Computed values

CaPtSe3 (space group P6_3/mmc, no. 194) / MACE-MPA-0 (machine-learned potential) (remark: doubtful: it relaxed to a cell whose proportions differ from the given one's by over 8%; without LO-TO splitting) / top zone-centre optical mode: 219 1/cm
cesium dodecachlorododecaborate (space group R-3, no. 148) / DFT (r2SCAN) (remark: without LO-TO splitting) / top zone-centre optical mode: 1053 1/cm
rubidium dichloroiodide (space group P6_3/mmc, no. 194) / PET-OMAD-S+D3(BJ) (machine-learned potential) (remark: without LO-TO splitting) / top zone-centre optical mode: 292 1/cm
Li2SiN2 (space group I4/mmm, no. 139) / PET-OMat-S (machine-learned potential) (remark: without LO-TO splitting) / top zone-centre optical mode: 1236 1/cm
Zn3S2Se (space group Immm, no. 71) / hybrid DFT (HSE06) (remark: without LO-TO splitting) / top zone-centre optical mode: 257 1/cm
CdC4N2H4Cl2 (space group C2/m) / r²SCAN+rVV10 (remark: without LO-TO splitting) / top zone-centre optical mode: 3194 1/cm
FePt2Ni (space group I4/mmm, no. 139) / EAM (force field) (remark: without LO-TO splitting) / top zone-centre optical mode: 241 1/cm
CsCuSe (space group Cmcm) / PET-MAD-S 1.6+D3(BJ) (machine-learned potential) (remark: without LO-TO splitting) / top zone-centre optical mode: 332 1/cm
In4P2BiSb (space group Pmm2, no. 25) / PET-OMat-S (machine-learned potential) (remark: without LO-TO splitting) / top zone-centre optical mode: 274 1/cm
BeCd6Te7 (space group R3, no. 146) / DFT (r2SCAN) (remark: without LO-TO splitting) / top zone-centre optical mode: 399 1/cm
TaSiCSn (space group R3m) / DFT (PBEsol) (remark: without LO-TO splitting) / top zone-centre optical mode: 881 1/cm
LaAuSO2 (space group P2_1, no. 4), -2.4% biaxial strain in the (001) plane / DFT (r2SCAN) (remark: without LO-TO splitting) / top zone-centre optical mode: 581 1/cm
AlBAs2 (space group P-4m2, no. 115), -0.75% biaxial strain in the (001) plane / hybrid DFT (HSE06) (remark: without LO-TO splitting) / top zone-centre optical mode: 650 1/cm
CuMgO2 (space group P2_1/m, no. 11) / DFT (r2SCAN) (remark: without LO-TO splitting) / top zone-centre optical mode: 616 1/cm
LuRhF6 (space group R-3) / DFT (r2SCAN) (remark: without LO-TO splitting) / top zone-centre optical mode: 615 1/cm
Mg2Zn2STe3 (space group Pmm2, no. 25), +2% uniaxial strain along [100] / DFT (r2SCAN) (remark: without LO-TO splitting) / top zone-centre optical mode: 339 1/cm
Ga3AsBi2 (space group I-4m2) / DFT (r2SCAN) (remark: without LO-TO splitting) / top zone-centre optical mode: 227 1/cm
AlInGaBAs4 (space group Pm), at 6 GPa / vdW-DF2 (remark: without LO-TO splitting) / top zone-centre optical mode: 548 1/cm
CaNi4O8 (space group R-3m, no. 166), +0.5% biaxial strain in the (0001) plane / DFT (PBEsol) (remark: without LO-TO splitting) / top zone-centre optical mode: 605 1/cm
USnO4 (space group I4_1/amd, no. 141) / SevenNet-l3i5 (machine-learned potential) (remark: without LO-TO splitting) / top zone-centre optical mode: 635 1/cm
Mg2HgTe3 (space group Cc, no. 9) / r²SCAN+rVV10 (remark: without LO-TO splitting) / top zone-centre optical mode: 268 1/cm
MgZr3 (space group Pmmn, no. 59) / SevenNet-l3i5 (machine-learned potential) (remark: without LO-TO splitting) / top zone-centre optical mode: 235 1/cm
lithium oxide (space group Pnma, no. 62) / DFT (r2SCAN) (remark: without LO-TO splitting) / top zone-centre optical mode: 687 1/cm; vs measured: Li2O (antifluorite, Fm-3m): highest zone-centre phonon = 520 cm⁻¹ (powder, Raman spectroscopy)
Cd4SSe3 (space group R-3m, no. 166) / DFT (PBEsol) (remark: without LO-TO splitting) / top zone-centre optical mode: 224 1/cm
RbCdYF6 (space group P312, no. 149) / DFT (r2SCAN) (remark: without LO-TO splitting) / top zone-centre optical mode: 449 1/cm
cubic antiperovskite Sr3AsN / r²SCAN+rVV10 (remark: has imaginary modes; without LO-TO splitting) / top zone-centre optical mode: 281 1/cm
Cu2HgSnS4 (space group I-42m, no. 121), +2% uniaxial strain along [110], other dimensions held / PET-OMat-S (machine-learned potential) (remark: without LO-TO splitting) / top zone-centre optical mode: 311 1/cm
Cu2ZnSiTeSe3 (space group Cm) / DFT (r2SCAN) (remark: without LO-TO splitting) / top zone-centre optical mode: 390 1/cm
Hf2TiTe6 (space group P-3m1, no. 164), +2% biaxial strain in the (0001) plane / r²SCAN+D3(BJ) (remark: without LO-TO splitting) / top zone-centre optical mode: 239 1/cm
W3MoSe2S6 (space group P-6m2, no. 187) / r²SCAN+rVV10 (remark: without LO-TO splitting) / top zone-centre optical mode: 468 1/cm
Hf (space group P63/mmc) / DFT (r2SCAN) (remark: without LO-TO splitting) / top zone-centre optical mode: 111 1/cm
RuPSe (space group P2_1/c, no. 14), at 9 GPa / PET-MAD-S 1.6 (machine-learned potential) (remark: without LO-TO splitting) / top zone-centre optical mode: 396 1/cm